r2SCAN+rVV10 run on HfBa4As4 in P4_2/nmc, tetragonal finished: bandgap pressure coefficient αP = -26.7 meV/GPa, computed slope of Eg versus the natural logarithm of volume = 1.08 eV, computed V(∂Eg^dir/∂V) = 1.13 eV, K = 40.4 GPa
r²SCAN run on PbCu3V2O8Cl2 in Ibam finished: bandgap pressure coefficient αP = -10.1 meV/GPa, computed slope of Eg versus the natural logarithm of volume = 0.92 eV, computed V(∂Eg^dir/∂V) = 0.64 eV, fractional change in magnetic moment per fractional change in volume = 0.15, K = 91.2 GPa
r2SCAN+rVV10 run on ZnPrCsTe3 in Cmcm, orthorhombic (remark: 4f levels left out) finished: bandgap pressure coefficient αP = -115 meV/GPa, computed slope of Eg versus the natural logarithm of volume = 2.24 eV, computed V(∂Eg^dir/∂V) = 1.01 eV, K = 19.6 GPa
r2SCAN+rVV10 run on Rb3FeS3 in Cmce finished: bandgap pressure coefficient αP = -7.7 meV/GPa, computed slope of Eg versus the natural logarithm of volume = 0.16 eV, computed V(∂Eg^dir/∂V) = 0.16 eV, fractional change in magnetic moment per fractional change in volume = 0.13, K = 20.9 GPa
r²SCAN run on pyrochlore Ti2Tb2O7 (remark: 4f levels left out) finished: bandgap pressure coefficient αP = 13.3 meV/GPa, computed slope of Eg versus the natural logarithm of volume = -2.76 eV, computed V(∂Eg^dir/∂V) = -2.19 eV, K = 207 GPa; vs measured: bulk modulus = 206.3 GPa (single crystal, 300 K, resonant ultrasound spectroscopy)
r2SCAN+rVV10 run on C14H12O2Se in C2/c, monoclinic finished: bandgap pressure coefficient αP = -102 meV/GPa, computed slope of Eg versus the natural logarithm of volume = 1.38 eV, computed V(∂Eg^dir/∂V) = 0.72 eV, K = 13.5 GPa
r2SCAN+rVV10 run on C13H10Br2FNO in P-1, triclinic finished: bandgap pressure coefficient αP = 19.4 meV/GPa, computed slope of Eg versus the natural logarithm of volume = -0.24 eV, computed V(∂Eg^dir/∂V) = -0.39 eV, K = 12.1 GPa
r²SCAN run on ordered Sr0.5Ca0.5F2 in R-3m, rhombohedral finished: bandgap pressure coefficient αP = 67.7 meV/GPa, computed slope of Eg versus the natural logarithm of volume = -5.50 eV, computed V(∂Eg^dir/∂V) = -5.58 eV, K = 81.2 GPa
r2SCAN+rVV10 run on Nb3Se5Cl7 in P2_1/m, monoclinic finished: bandgap pressure coefficient αP = -75.6 meV/GPa, computed slope of Eg versus the natural logarithm of volume = 1.25 eV, computed V(∂Eg^dir/∂V) = 0.85 eV, K = 16.6 GPa
r²SCAN run on Ac2PH2Cl in P-3m1, trigonal finished: bandgap pressure coefficient αP = -31.4 meV/GPa, computed slope of Eg versus the natural logarithm of volume = 1.65 eV, computed V(∂Eg^dir/∂V) = 1.65 eV, K = 52.6 GPa
r2SCAN+rVV10 run on CaRe3(OH)3S4·3H2O in P-3, trigonal finished: bandgap pressure coefficient αP = 8.8 meV/GPa, computed slope of Eg versus the natural logarithm of volume = -0.37 eV, computed V(∂Eg^dir/∂V) = -0.43 eV, K = 42.1 GPa
r2SCAN+U run on SnMnLaCaO6 in P1, triclinic finished: bandgap pressure coefficient αP = -21.1 meV/GPa, computed slope of Eg versus the natural logarithm of volume = 3.26 eV, computed V(∂Eg^dir/∂V) = 2.54 eV, fractional change in magnetic moment per fractional change in volume = 0.21, K = 154 GPa
r²SCAN run on MgAg2SiS4 in I-42m, tetragonal finished: bandgap pressure coefficient αP = 53.4 meV/GPa, computed slope of Eg versus the natural logarithm of volume = -3.42 eV, computed V(∂Eg^dir/∂V) = -2.95 eV, K = 64.1 GPa
r2SCAN+rVV10 run on SnCa4Se5 in C2/m, monoclinic finished: bandgap pressure coefficient αP = -78.7 meV/GPa, computed slope of Eg versus the natural logarithm of volume = 4.25 eV, computed V(∂Eg^dir/∂V) = 4.11 eV, K = 54.0 GPa
r2SCAN+rVV10 run on Sr2GeAs2 in P21/c finished: bandgap pressure coefficient αP = -6.7 meV/GPa, computed slope of Eg versus the natural logarithm of volume = 0.29 eV, computed V(∂Eg^dir/∂V) = 0.84 eV, K = 43.6 GPa
r²SCAN run on K2GeF6 in P63mc finished: bandgap pressure coefficient αP = 88.9 meV/GPa, computed slope of Eg versus the natural logarithm of volume = -2.54 eV, computed V(∂Eg^dir/∂V) = -2.54 eV, K = 28.5 GPa
r2SCAN+rVV10 run on C5H9N2O8Yb in C222_1, orthorhombic finished: bandgap pressure coefficient αP = 29.7 meV/GPa, computed slope of Eg versus the natural logarithm of volume = -1.33 eV, computed V(∂Eg^dir/∂V) = -1.26 eV, K = 44.9 GPa
r2SCAN+U run on Cu3NiO9P2 in P2_1/c, monoclinic finished: bandgap pressure coefficient αP = 0.7 meV/GPa, computed slope of Eg versus the natural logarithm of volume = -0.09 eV, computed V(∂Eg^dir/∂V) = 0.02 eV, fractional change in magnetic moment per fractional change in volume = 0.05, K = 123 GPa
r2SCAN+U run on SrGeVO5 in C2/c, monoclinic finished: bandgap pressure coefficient αP = -14.1 meV/GPa, computed slope of Eg versus the natural logarithm of volume = 1.81 eV, computed V(∂Eg^dir/∂V) = 1.79 eV, fractional change in magnetic moment per fractional change in volume = 0.38, K = 128 GPa
r2SCAN+rVV10 run on SrYScTe4 in P2/m finished: bandgap pressure coefficient αP = -67.5 meV/GPa, computed slope of Eg versus the natural logarithm of volume = 2.40 eV, computed V(∂Eg^dir/∂V) = 2.40 eV, K = 35.6 GPa
r2SCAN+rVV10 run on C18H13NO in C2/c, monoclinic finished: bandgap pressure coefficient αP = -107 meV/GPa, computed slope of Eg versus the natural logarithm of volume = 1.24 eV, computed V(∂Eg^dir/∂V) = 0.99 eV, K = 11.6 GPa
r²SCAN run on Ca2CuO3 in Immm finished: bandgap pressure coefficient αP = -1.0 meV/GPa, computed slope of Eg versus the natural logarithm of volume = 0.12 eV, computed V(∂Eg^dir/∂V) = -0.10 eV, fractional change in magnetic moment per fractional change in volume = 0.19, K = 120 GPa
r²SCAN run on Sc2MnMg2S6 in C2/m, monoclinic finished: bandgap pressure coefficient αP = -42.9 meV/GPa, computed slope of Eg versus the natural logarithm of volume = 2.85 eV, computed V(∂Eg^dir/∂V) = 3.08 eV, fractional change in magnetic moment per fractional change in volume = 0.06, K = 66.6 GPa
r2SCAN+U run on FeNi2GeO6 in P1, triclinic finished: bandgap pressure coefficient αP = 1.1 meV/GPa, computed slope of Eg versus the natural logarithm of volume = -0.23 eV, computed V(∂Eg^dir/∂V) = -0.39 eV, fractional change in magnetic moment per fractional change in volume = 0.22, K = 213 GPa